| Crystal | Symmetry | Case | experiment | Functional | Remark | Result |
|---|---|---|---|---|---|---|
| orthorhombic AuLaTeS | Pbcm, #57 | - | - | r²SCAN+rVV10 | - | average La Bader charge 1.85 e; average Au Bader charge -0.32 e; average Te Bader charge -0.38 e; average S Bader charge -1.15 e |
| monoclinic Al<sub>5</sub>Rh<sub>3</sub>Mg<sub>2</sub> | C2/c, #15 | - | - | DFT-r2SCAN | - | volume-normalized absorption cross section of a small nanosphere in water (400–700 nm) 17 μm²/μm³; volume-normalized absorption cross section of a small nanosphere in water (700–1350 nm) 5.4 μm²/μm³ |
| anatase-type ZrO2 | I41/amd | compare: structure | ZrO2 (P21/c): volume = 11.70 Å³/atom (diffraction); ZrO2 (baddeleyite, P21/c): formation enthalpy = -258.2 kcal/mol | DFT (LDA) | - | LDA equilibrium volume 13.90 Å³/atom; energy of formation ΔE<sub>f</sub> (DFT-LDA) -3.736 eV atom⁻¹ |
| cubic CaIn<sub>2</sub>O<sub>4</sub> (calcium indate) | Fd-3m, #227 | Pm<sub>Ca</sub> center, at the allowed chemical potentials that minimize its formation energy | - | r²SCAN with HSE06 band edges | further charges may be stable | defect formation energy of the +1 charge state for E<sub>F</sub> at the valence band edge -2.72 eV |
| monoclinic NpNa<sub>3</sub>I<sub>7</sub> | Cm, #8 | - | - | r²SCAN+rVV10 | - | average volume per atom 43.7 Å³/atom |
| KCeTeBr2 | Cmcm | - | - | DFT-HSE06 | - | calculated band gap E<sub>g</sub> 1.78 eV |
| orthorhombic Ti<sub>2</sub>S | Pnnm, #58 | for T = 600 K | - | DFT-r2SCAN | metallic, and in good metals electrons carry most of the heat; by PBEsol, their part is 8.7 W/(m K) at 300 K; the lattice part leaves out scattering by electrons, so may be too high | κ<sub>L</sub> 5.5 W/(m K); isotopically pure κ<sub>ph</sub> 5.6 W/(m K); lattice thermal conductivity κ<sub>L</sub> for 100 nm grains 4.5 W/(m K); phonon thermal diffusivity D<sub>ph</sub> 2.0 mm²/s; heat capacity at constant volume (C<sub>v</sub>) 2.74 MJ/(m³ K); heat-capacity-weighted anharmonic linewidth-to-frequency ratio in percent 0.98 |
| hexagonal Ca<sub>5</sub>Sb<sub>3</sub>Br | P6<sub>3</sub>/mcm, #193 | - | - | r²SCAN+rVV10 | - | E above hull 0.0 meV atom⁻¹; E<sub>coh</sub> per atom 3.77 eV atom⁻¹; mass per unit volume 4.17 g/cm³; formation energy with SOC -1.444 eV atom⁻¹ |
| Cr2NbV3(PO4)6 | P1 | - | - | r²SCAN+U | - | opposite-spin valence band edge below the VBM 0.44 eV; conduction band edge splitting ΔE<sub>c</sub> between spin channels 0.00 eV |
| monoclinic Sn<sub>3</sub>AgBa<sub>3</sub> | C2/m, #12 | - | - | DFT-r2SCAN | - | orbital-resolved DOS at E<sub>F</sub> for Ba 5d (eV⁻¹ per Ba atom) 0.36; orbital-resolved DOS at E<sub>F</sub> for Ag 4d (eV⁻¹ per Ag atom) 0.056; orbital-resolved DOS at E<sub>F</sub> for Sn 5s (eV⁻¹ per Sn atom) 0.008; orbital-resolved DOS at E<sub>F</sub> for Sn 5p (eV⁻¹ per Sn atom) 0.48 |
| 87R-silicon carbide | R3m, #160 | ε_[1-100] = -0.75%, uniaxial | unstrained SiC (87R, R3m): a = 3.073, c = 218.657 Å; unstrained SiC (phase not stated): density = 3.21 g/cm³ (300 K) | DFT-HSE06 | - | cell parameter a 3.058 Å; c-axis lattice parameter 218.8 Å; mass per unit volume 3.255 g/cm³; mean nearest-neighbour (NN) spacing 1.874 Å; shortest Si nearest-neighbour distance 1.873 Å; longest Si bond length in the first coordination shell 1.890 Å |
| ZrZn2Ga3 | Cmmm | - | - | DFT-r2SCAN | - | mean Bader basin volume V<sub>Bader</sub> of Zr 15.0 Å³; mean Bader basin volume V<sub>Bader</sub> of Zn 14.9 Å³; mean Bader basin volume V<sub>Bader</sub> of Ga 17.5 Å³ |
| tetragonal ZnAu<sub>2</sub>SrSi | I-4m2, #119 | - | - | DFT-r2SCAN | metallic, and in good metals electrons carry most of the heat | bulk-to-shear modulus ratio 3.81; compressional wave velocity 3.47 km/s; transverse speed of sound 1.53 km/s; average speed of sound 1.73 km/s; Debye temperature θ<sub>D</sub> 187 K; minimum phonon thermal conductivity 0.48 W/(m K) |
| V2Mo2SeTe7 | P3m1 | on the lattice of W2Mo2SeTe7 | - | r²SCAN+rVV10 | - | net magnetization 0.16 μ_B/atom |
| hexagonal Pd<sub>8</sub>LaCaB<sub>2</sub> | P6/mmm, #191 | - | - | DFT-r2SCAN | - | density of electronic states at ε<sub>F</sub> 0.32 per eV per atom |
| rhombohedral SnRb<sub>6</sub>F<sub>12</sub> | R-3, #148 | - | - | DFT-r2SCAN | - | average Rb Bader charge 0.91 e; average Sn Bader charge 2.82 e; average F Bader charge -0.69 e |
| Co<sub>0.75</sub>B<sub>0.2</sub>Ti<sub>0.05</sub> amorphous alloy | - | - | - | DFT-r2SCAN | a learned potential made the glass | harmonic lattice specific heat C<sub>V</sub> at 500 K 0.483 J g⁻¹ K⁻¹; harmonic lattice specific heat C<sub>V</sub> at 600 K 0.492 J g⁻¹ K⁻¹ |
| tetragonal TaK<sub>2</sub>CsTe<sub>4</sub> | I-42m, #121 | - | - | r²SCAN+rVV10 | - | V<sub>zz</sub> at the Cs nucleus -8.73 ×10²¹ V/m²; (V<sub>xx</sub> − V<sub>yy</sub>)/V<sub>zz</sub> at the Cs site 0.00; Cs NQCC (absolute value) 0.724 MHz; highest ν<sub>NQR</sub>(Cs) 0.155 MHz; V<sub>zz</sub> at the K nucleus -2.25 ×10²¹ V/m²; (V<sub>xx</sub> − V<sub>yy</sub>)/V<sub>zz</sub> at the K site 0.27 |
| trigonal Ca<sub>2</sub>BaP<sub>2</sub> | P-3m1, #164 | conduction electrons | - | r²SCAN+SOC | - | S at carrier concentration 1e+18 cm⁻³ and T = 600 K -626 μV K⁻¹; S at carrier concentration 1e+19 cm⁻³ and T = 600 K -428 μV K⁻¹; S at carrier concentration 1e+20 cm⁻³ and T = 600 K -236 μV K⁻¹; S at carrier concentration 1e+21 cm⁻³ and T = 600 K -82 μV K⁻¹ |
| Ca2Al2Sn2O9 | Pbcn | interstitial H, in the growth that favours it most | - | r²SCAN with HSE06 band edges | further charges may be stable | defect formation energy of the +1 charge state for E<sub>F</sub> at the valence band edge -2.24 eV; defect formation energy of the -1 charge state for E<sub>F</sub> at the valence band edge 7.00 eV |
| Pb2SnZnS4 | Pm | - | - | DFT-HSE06 | - | cell parameter a 7.019 Å; b-axis lattice constant 3.841 Å; c-axis lattice parameter 8.985 Å; mass per unit volume 5.243 g/cm³; mean nearest-neighbour (NN) spacing 2.502 Å; lattice parameter β (conventional cell) 108.1 ° |
| monoclinic AgCuCo<sub>2</sub>W<sub>2</sub>Ti<sub>2</sub> | Pm, #6 | 2/2 SL | - | BEEF-vdW | - | calculated band gap E<sub>g</sub> 0.00 eV |
| La2Co2Al | C2/c | - | - | DFT-r2SCAN | metallic, and in good metals electrons carry most of the heat | bulk-to-shear modulus ratio 3.32; compressional wave velocity 3.56 km/s; transverse speed of sound 1.65 km/s; average speed of sound 1.86 km/s; Debye temperature θ<sub>D</sub> 201 K; minimum phonon thermal conductivity 0.50 W/(m K) |
| triclinic C<sub>14</sub>H<sub>12</sub>ClNO<sub>3</sub> | P-1, #2 | - | - | r²SCAN+SOC | - | valence-band spin splitting 0.00 meV; α (VB spin splitting) 0.00 eV Å; conduction-band spin splitting 0.00 meV; spin-splitting coefficient α<sub>CB</sub> 0.00 eV Å |